First-principles data

tetragonal Ag2 Ca1 Cd2 (#139), same cell size and shape as CaAu2Ag2
functional: GGA-PBEsol
N(E) within ~0.2 eV of E_F: 0.454 states/eV per atom
directionally averaged bare plasma frequency: 6.475 eV
intraband plasma energy for polarisation parallel to the basal plane: 6.325 eV
c-axis Drude plasma frequency: 6.767 eV
ρ_0λ averaged over transport directions: 10.63 10⁻¹⁶ Ω m²
basal-plane ρλ: 10.93 10⁻¹⁶ Ω m²

hexagonal titanium diboride (TiB2) (#191), same cell size and shape as CrB2
functional: r²SCAN
N(E) within ~0.2 eV of E_F: 0.108 states/eV per atom
shear modulus (VRH average): 330.1 GPa
VRH-averaged elastic modulus E: 755.2 GPa
elastic constant C11: 826.5 GPa
elastic constant C12: 101.5 GPa
elastic constant C13: 178.7 GPa
experiment: TiB2 (P6/mmm): C12 = 49 GPa (by resonant ultrasound spectroscopy, on a single crystal); unstrained TiB2 (P6/mmm): shear modulus = 264.3 GPa, Young's modulus = 550 GPa (ceramic, sintered), C13 = 93 GPa (single crystal, dynamic resonance); unstrained TiB2 (hexagonal, P6/mmm): C11 = 671 GPa

cubic Al1 Cd7 (#225)
functional: HSE
remark: doubtful
N(E) within ~0.2 eV of E_F: 0.294 states/eV per atom

Nb2AuC (R3m), (11-20) surface, 6.2 Å film
functional: BLYP
N(E) within ~0.2 eV of E_F: 0.511 states/eV per atom

Pt5Ni (P-62m), (10-10) surface, 12.2 Å film
functional: HSE
remark: doubtful: the cells may be in different spin or electronic states, so their differences needn't come from the stated change
N(E) within ~0.2 eV of E_F: 0.545 states/eV per atom
spin polarisation near the Fermi level: -50.64 %
maximum atom-resolved spin moment: 1.492 μ_B

monoclinic Ag1 Ni4 Sb1 (#12)
functional: SOGGA
N(E) within ~0.2 eV of E_F: 0.836 states/eV per atom

rhombohedral Ba1 P2 Ti1 (#166), same cell size and shape as BaZrP2
functional: HSE
N(E) within ~0.2 eV of E_F: 0.121 states/eV per atom

trigonal In2 Rh2 Sn1 (#164), (0001) biaxial strain, ε = -1.5%
functional: LDA
N(E) within ~0.2 eV of E_F: 0.434 states/eV per atom

tetragonal ordered Hf1.5Ti0.5Pd (#99)
functional: TM
N(E) within ~0.2 eV of E_F: 0.652 states/eV per atom

CoAu2CuSn4 (P3m1), (11-20) surface, 4.1 Å film
functional: r2SCAN+rVV10
N(E) within ~0.2 eV of E_F: 0.542 states/eV per atom

monoclinic Ir2 Ni1 Se4 (#12), uniaxial [001] strain of -2.4%
functional: optB88-vdW
N(E) within ~0.2 eV of E_F: 0.736 states/eV per atom

BaGa2Ge2 (I4/mmm), (100) surface, 13.4 Å film
functional: WC
remark: doubtful
N(E) within ~0.2 eV of E_F: 0.389 states/eV per atom

Rb2AgNiF6 (Fm-3m)
functional: r²SCAN
N(E) within ~0.2 eV of E_F: 0.159 states/eV per atom
spin polarisation near the Fermi level: 100 %
maximum atom-resolved spin moment: 1.378 μ_B

tetragonal Cu4 W1 (#139)
functional: LDA
N(E) within ~0.2 eV of E_F: 0.408 states/eV per atom

tetragonal Bi1 Pd5 Zn1 (#123), (001) biaxial strain, ε = +3%
functional: LDA
remark: doubtful
N(E) within ~0.2 eV of E_F: 0.575 states/eV per atom

ZrMn2Zn3 (P4/mmm)
functional: r²SCAN
remark: not the ground state
N(E) within ~0.2 eV of E_F: 0.505 states/eV per atom
spin polarisation near the Fermi level: -14.17 %
maximum atom-resolved spin moment: 3.786 μ_B